DFT results

Compound  Space group  Case  Theory  Cell volume per atom [Å³ per atom]  lab value
CaGa₂Pt₂Sc  P3̄m1, No. 164  -  r²SCAN  19.3  -
IrSe2  Pa-3  -  r2SCAN+rVV10  18.3  IrSe2 (Pnma): volume = 19.35 Å³/atom (diffraction)
In₂N₄ScY  I4̄m2, No. 119  +1.5% biaxial strain in the (001) plane  GGA-PBEsol  13.0  -
B₃InNP₃  Pm, No. 6  at 6 GPa  SOGGA  12.1  -
double perovskite LiO₆OsSm₂  -  -  r²SCAN  11.8  -
La3Zn2Ga  P4/mmm  -0.75% biaxial strain in the (100) plane  HSE  26.8  -
rocksalt indium monotelluride  -  -  MS2  29.1  volume = 29.22 Å³/atom (diffraction)
AgAlO₆Ti₂  Pm, No. 6  -  r²SCAN  11.0  -